Simulation summary

Pd5CdSe in P4/mmm by r²SCAN => volume 16.4 Å³ per atom
scheelite-type LuVO4 in I41/a by PET-MAD-S 1.6 (machine-learned potential) => volume 11.3 Å³ per atom [experimental value: LuVO4 (I41/amd): volume = 12.80 Å³/atom (298 K, diffraction)]
VCoB in P-62m by r²SCAN => volume 9.4 Å³ per atom
Co3Ga in Pm-3m by PBEsol => volume 11.0 Å³ per atom